compound & symmetry & case & method & remark & computed VBM–CBM gap [eV] & experimental value \\
\hline
tetragonal Mn2Pu3N6 (manganese plutonium nitride) & I4/mmm & - & HSE06 & - & 0.0 & - \\
monoclinic Mg2ZnV2O8 (magnesium zinc vanadium oxide) & C2/m & - & PBEsol & - & 3.1 & - \\
tetragonal RaBe2P2 (radium beryllium phosphide) & I4/mmm & - & DD-r²SCANH & doubtful: the step to a band edge, which was taken from another method's bands, may not hold here & 1.2 & - \\
tetragonal LiLa2AgO2Se2 & P-4m2 & - & DSH & - & 3.4 & - \\
triclinic NH4Li(NH3)4PNH2S3·NH3 & P-1 & - & r²SCAN+rVV10 & - & 3.7 & - \\
orthorhombic Ni-Ru compound NiRu5 & Amm2 & - & r2SCAN & - & 0.0 & - \\
CaMo6Te8 & R-3 & - & HSE06 & - & 0.0 & - \\
MoAu3 & I4/mmm & - & r²SCAN-L & - & 0.0 & - \\
hexagonal Ni2Ge (dinickel germanide) & P6_3/mmc & uniaxially strained by +1.6% along [11-20] & r2SCAN & - & 0.0 & - \\
tetragonal CrSiPO & P4/nmm & - & HSE06 & - & 0.0 & - \\
monoclinic Mg2Mn3ScS8 (magnesium manganese scandium sulfide) & C2/m & - & HSE06 & - & 0.1 & - \\
monoclinic BaLuLiTe3 (barium lutetium lithium telluride) & P2_1/m & - & r²SCAN0 & - & 2.4 & - \\
cubic Cd-Au-In compound CdAuIn & F-43m & - & MS-PBEl & - & 0.0 & - \\
triclinic RbCoCr2O8 (rubidium cobalt chromium oxide) & P-1 & - & HSE06 & - & 3.0 & - \\
monoclinic SrCa3Cu2O6 (strontium calcium copper oxide) & Cm & - & HSE06 & - & 3.2 & - \\
Mg2AgAuS4 & Cmmm & - & HSE06 & - & 0.7 & - \\
Li9BiSb2 & Immm & -1.5% biaxial strain in the (001) plane & evGW@r²SCAN & doubtful: the k-mesh, or the interpolation on it, may be too coarse & 1.2 & - \\
monoclinic C13H17BCl2N2 & Cc & - & HSE06 & - & 4.9 & - \\
Ba2Pd4BiSb3 & P-4m2 & - & HSE06 & - & 0.0 & - \\
tetragonal LaOBr (lanthanum oxybromide) & P4/nmm & - & HSE06 & - & 5.4 & band gap 5.35 eV (powder, diffuse reflectance) \\
LaYbH2O4 & Pm & -1.6% biaxial strain in the (100) plane & HSE06 & 4f levels left out & 5.5 & - \\
monoclinic Mg2VN3 (magnesium vanadium nitride) & C2/c & - & HSE06 & - & 1.4 & - \\
Mg4B6O13 & I-43m & - & GW (G0W0 from r²SCAN) & - & 8.3 & - \\
orthorhombic ZrNbV2N4 (zirconium niobium vanadium nitride) & Pmm2 & - & HSE06 & - & 0.0 & - \\
monoclinic Cs3TlSe3 (cesium thallium selenide) & C2/m & - & HSE06 & - & 2.4 & - \\
Co21Ga2B6 & Fm-3m & at 4 GPa & r2SCAN & - & 0.0 & - \\
K2PbSTe & P21/m & +2.4% shear strain between [100] and [010] & HSE06 & - & 1.7 & - \\
tetragonal TaNbC2 (tantalum niobium carbide) & P4/mmm & - & r2SCAN & - & 0.0 & - \\
tetragonal In2SeBr4 & I4/mmm & - & HSE06 & - & 2.0 & - \\
orthorhombic Ca-Ir-Sn compound CaIrSn & Pnma & - & r2SCAN & - & 0.0 & - \\
demicheleite-(Br) (bismuth sulfobromide) & Pnma & at the r2SCAN+rVV10 geometry & B3LYP & it relaxed far from the starting structure & 3.1 & optical gap 1.96 eV (optical absorption) \\
monoclinic Au2CdSiS3Se & Cm & - & GW (G0W0 from HSE06) & - & 1.9 & - \\